{"formula": "Y3Bi5O12", "sg": "I-43m", "xc": "r²SCAN", "electrons per atom (filled shells, O 2p)": 5.0, "band centre from the valence band top (filled shells, O 2p) [eV]": -1.95}
{"formula": "Sr2SiCN4", "sg": "C2/m", "xc": "WC", "hole mass (harmonic mean over directions) [m_e]": 1.221}
{"formula": "V2IrC", "sg": "P6_3/mmc", "xc": "PET-OMat-S (machine-learned potential)", "lowest optical phonon at the zone centre (negative if imaginary) [cm⁻¹]": 72.78}
{"formula": "amorphous Si88Al12 oxynitride with 7% N", "xc": "r²SCAN", "remark": "a learned potential made the glass", "calculated gap with tail states [eV]": 4.488}
{"formula": "Ba3SrO4", "sg": "Cmmm", "xc": "r²SCAN", "vibrational free energy (50 K) [meV/atom]": 31, "vibrational free energy (100 K) [meV/atom]": 27, "vibrational free energy (200 K) [meV/atom]": 7, "vibrational free energy (298 K) [meV/atom]": -24, "vibrational free energy (600 K) [meV/atom]": -161, "vibrational free energy (1000 K) [meV/atom]": -402}
{"formula": "MgPtNbO6", "sg": "P4_2nm", "case": "(001) surface, outermost layer half a plane of MgO2, subsurface PtO2", "xc": "r²SCAN", "work function [eV]": 5.4}
{"formula": "TiW2Mo4Al", "sg": "R-3m", "case": "R-3m order with 100% unlike pairs", "xc": "vdW-DF-cx", "density of states within about 0.4 eV of the Fermi level [states/eV per atom]": 0.802}
{"formula": "Ba2Ge2Te5", "sg": "Pna21", "case": "Ge vacancy, site 4a at 0.06 0.52 0.36, in the growth that favours it most", "xc": "r²SCAN+rVV10 with HSE06 band edges", "remark": "further charges may be stable", "formation energy with Fermi level in mid gap [eV]": 1.36}
{"formula": "ecandrewsite (ZnTiO3)", "case": "+1.5% uniaxial strain parallel to [0001]", "xc": "r²SCAN", "volume [Å³/atom]": 10}
{"formula": "zircon-type LuVO4", "case": "(001) in-plane biaxial strain of +3%", "xc": "PET-MAD-S 1.6 (machine-learned potential)", "volume [Å³/atom]": 13, "experiment": "unstrained LuVO4 (I41/amd): volume = 12.80 Å³/atom (298 K, diffraction)"}
{"formula": "IrSbTe", "sg": "P2_13", "case": "free holes", "xc": "r²SCAN with spin–orbit coupling", "remark": "The undoped crystal's own electrons and holes change the coefficient by 10 μV/K or more up to 10¹⁸ per cm³ at 900 K, and the second set's often at heavier doping and lower temperature too. Those values hang on the gap, and on giving electrons and holes the same relaxation time. r2SCAN usually makes a gap too narrow. HSE06 gives these bands a gap of 1.22 eV", "Seebeck coefficient at 300 K (doping 1e+18 per cm³) [μV/K]": 559, "Seebeck coefficient at 300 K (doping 1e+19 per cm³) [μV/K]": 364, "Seebeck coefficient at 300 K (doping 1e+20 per cm³) [μV/K]": 190, "Seebeck coefficient at 300 K (doping 1e+21 per cm³) [μV/K]": 69}
{"formula": "orthorhombic RuTe2", "xc": "r²SCAN", "electronic permittivity by r2SCAN": 17.70}
{"formula": "Mg3GeN", "sg": "Pm-3m", "xc": "PET-MAD-S 1.6 (machine-learned potential)", "remark": "without LO-TO splitting", "highest zone-center phonon [cm-1]": 500}
{"formula": "CuAgP4", "sg": "P2_1/c", "xc": "GGA-PBEsol", "formation energy [eV/atom]": -0.1}
{"formula": "Cu2Cr2O7", "sg": "Fdd2", "xc": "r²SCAN+U", "field gradient Vzz (Cu) [×10²¹ V/m²]": -12.5, "field gradient's asymmetry (Cu)": 0.24, "quadrupole coupling size (Cu) [MHz]": 66.3, "highest NQR line (Cu) [MHz]": 33.4, "field gradient Vzz (Cr) [×10²¹ V/m²]": -4.79, "field gradient's asymmetry (Cr)": 0.78}
{"formula": "B2 RuSi", "xc": "rSCAN", "density of states within about 0.2 eV of the Fermi level [states/eV per atom]": 0.124}